First-principles data

* SiTeS [#14]: r2SCAN+rVV10 principal EFG component V_zz at the Si site -0.68 ×10²¹ V/m², EFG asymmetry parameter η at the Si site 0.83, principal EFG component V_zz at the Te site -56.8 ×10²¹ V/m², EFG asymmetry parameter η at the Te site 0.49, principal EFG component V_zz at the S site -12.9 ×10²¹ V/m², EFG asymmetry parameter η at the S site 0.70
* Rh₂MnZr₃ [#123]: r2SCAN max. atomic-sphere spin moment m_s 3.51 μB
* Eu₆PoO₁₂ [#148]: r2SCAN electron density-of-states effective mass 3.5 m₀, effective density of states in the conduction band at 300 K 1.6e+20 cm⁻³, ΔE to next CB (same spin) 0.08 eV, energy distance to the bottom of the conduction band of opposite spin 0.67 eV, effective hole mass 5.1 m₀, hole DOS mass m_dh 5.2 m₀
* ZrSrAs₂(0001) surface [#166], terminated by half a plane of Sr, with As beneath: r2SCAN+rVV10 shift of the outer Sr atoms toward the vacuum, relative to the slab midplane -0.33 Å
* BaCd3Sn2O8 [Pm]: PBEsol compression modulus 131 GPa
* AcK₂RbF₆ [#12]: r2SCAN energy offset between the first and second valence bands 0.11 eV
* ZnCaPH [#166]: PET-MAD-S 1.6 (machine-learned potential) (remark: without LO-TO splitting) maximum zone-center phonon frequency (no LO-TO splitting) 1241 cm-1
* Sr2Fe2P2N [C2/m]: r2SCAN Pugh's ratio B/G 1.50, longitudinal acoustic velocity 5.28 km/s, shear wave velocity 3.13 km/s, average sound velocity 3.47 km/s, θ_D 391 K, minimum lattice contribution to the thermal conductivity 0.92 W/(m·K)
* InNiMn₂ [#216]: r2SCAN manganese 3d density of states at the Fermi energy per eV per manganese atom 0.43, nickel 3d density of states at the Fermi energy per eV per nickel atom 0.45, indium 5s density of states at the Fermi energy per eV per indium atom 0.034, indium 5p density of states at the Fermi energy per eV per indium atom 0.32
* wurtzite zinc(II) selenide [#186], ε_[112̄0] = +3%, uniaxial: Stillinger-Weber (force field) strain-induced change in total energy 5.161 meV/atom, uniaxial tensile stress (negative in compression) 2.556 GPa
* Pt₇HfGe₂ [#139]: r2SCAN number of 5d electrons per hafnium atom in filled states 2.9, centre of gravity of the occupied Hf 5d states with respect to the Fermi energy -4.04 eV, number of 5d electrons per platinum atom in filled states 9.0, centre of gravity of the occupied Pt 5d states with respect to the Fermi energy -3.80 eV, number of 4s electrons per germanium atom in filled states 1.4, centre of gravity of the occupied Ge 4s states with respect to the Fermi energy -10.18 eV
* Pd₅Co [#65], at 5 gigapascals: MEAM (force field) volume per atom 13.7 Å³ per atom
* SnPtS₂Se [#12]: rVV10 lowest q = 0 optical phonon frequency ν_opt (minus sign if imaginary) 26.02 cm-1
* CuAu₂Sc₃ [#123]: r2SCAN volume per atom 18.6 Å³ per atom
* PbCu2O2 [I41/amd]: r2SCAN+rVV10 effective mass of electrons 0.35 m₀
* CdAg₂GeS₂Se₂ [#42], keeping the Ag₂CdSnS₂Se₂ lattice: LDA calculated band gap E_g 0.00 eV
* Mn₃Rb₂CsCl₉ [#166]: r2SCAN+U+rVV10 distance to the convex hull 4 meV/atom, density 3.30 g/cm³
* Zr₃O [#167]: r2SCAN temperature derivative of thermal pressure in the a direction at 300 K 2.7 MPa/K, temperature derivative of thermal pressure in the b direction at 300 K 2.7 MPa/K, thermal pressure coefficient along the c axis at 300 K 3.0 MPa/K
* KNbO3 [Pm-3m]: r2SCAN+rVV10 formation energy -2.83 eV atom⁻¹ [experiment: KNbO3 (orthorhombic perovskite, Amm2): formation enthalpy -1336 kJ/mol, or -2.769 eV/atom (powder, 298 K, oxide melt solution calorimetry with thermochemical cycle)]
* CoPd12Pt3 [P4/mmm]: r2SCAN μ_0M 0.40 T, spin polarisation at the Fermi level -52 %
* arsenic selenide [#2], conduction-band electrons: HSE06 + spin-orbit coupling Seebeck coefficient α for a doping density of 1e+18/cm³ at 900 K -652 uV/K, Seebeck coefficient α for a doping density of 1e+19/cm³ at 900 K -454 uV/K, Seebeck coefficient α for a doping density of 1e+20/cm³ at 900 K -260 uV/K, Seebeck coefficient α for a doping density of 1e+21/cm³ at 900 K -92 uV/K
* GaPdZrMg [#216]: PET-OMat-S (machine-learned potential) formation energy -0.56 eV atom⁻¹
* Pt2Mo-type MoNi2 [Immm]: PET-OMat-S (machine-learned potential) compression modulus 221 GPa
* Rh₃IrYCa [#160], shear strain of +2.4% between the [0001] and [11̄00] directions: PBEsol lowest q = 0 optical phonon frequency ν_opt (minus sign if imaginary) 84.66 cm-1
* Sm(NH₂SO₃)₃·2H₂O [#2]: r2SCAN+rVV10 avg. Bader vol. (Sm) 14.6 Å^3, avg. Bader vol. (N) 15.0 Å^3, avg. Bader vol. (H) 2.6 Å^3, avg. Bader vol. (S) 3.9 Å^3, avg. Bader vol. (O) 16.2 Å^3
* NbS₄ [#15]: r2SCAN+rVV10 m_e*[010] 0.30 m₀, effective electron mass at 10° to the a* axis 1.9 m₀, effective electron mass at 10° to the c direction 7.7 m₀
* CuHfSi [#139]: r2SCAN elastic shear modulus 103 GPa, elastic modulus 254 GPa, Poisson's ratio ν 0.24, density 9.89 g/cm³, hydrostatic bulk modulus 160 GPa, universal anisotropy 0.25
* Ru₃TiO₈ [#71]: r2SCAN one-dimensional r.m.s. amplitude of vibration of titanium atoms at 298 K 0.075 Å, one-dimensional r.m.s. amplitude of vibration of ruthenium atoms at 298 K 0.051 Å, one-dimensional r.m.s. amplitude of vibration of oxygen atoms at 298 K 0.069 Å
* TiMoCo2Ge2 [P-42c], (110) surface, no spin: r2SCAN+rVV10 work function 4.52 eV
* MgCa₄Si₂N₆ [#70]: r2SCAN static k value 24.9
* Co2As [Fm-3m]: r2SCAN average Bader charge of Co 0.15 e, average Bader charge of As -0.29 e
* SiSSe [#24]: r2SCAN density 3.153 g/cm³, mean distance to the closest neighbouring atom 2.192 Å, a 5.622 Å, b-axis lattice constant 5.828 Å, length of lattice vector c 8.946 Å, mean Si-site bond distance (CN = 4) 2.214 Å [experiment: SiSSe (phase not stated): density 2.67 g/cm³ (orthorhombic, shock-synthesised, X-ray density)]